PBE gives CdZnSe2 (P-4m2) a volume of 26.4 Å³ per atom. rev-vdW-DF2 predicts that tetragonal mercury oxide has a volume of 14.6 Å³ per atom. As measured, HgO (Imm2) has a volume of 16.13 Å³/atom (diffraction). r2SCAN gives Mo3Ge4Si2 (Pnma) a volume of 15.2 Å³ per atom. r2SCAN predicts that B2NAs (P-4m2) (+2% biaxial strain in the (100) plane) has a volume of 9.9 Å³ per atom.